First-principles data

formula & symmetry & functional & result & measured \\
\hline
intermetallic BaPd2Sn & Pmmn, orthorhombic & DFT-r2SCAN & bulk modulus 53 GPa & - \\
PbVOBr4 & C2 & r2SCAN+U+rVV10 & hull distance 20 meV/atom; D_calc 5.67 g/cc; energy of formation including the spin-orbit interaction -1.231 eV/atom & - \\
B33 ZrNi & Cmcm & vdW-DF-cx & ΔH_f -0.5 eV/atom & formation enthalpy -101 kJ/mol, or -0.5234 eV/atom (298 K, direct synthesis calorimetry) \\
indium gallium selenide InGaSe3 & P6_1, hexagonal & DFT-HSE06 & computed band gap 2.3 eV & - \\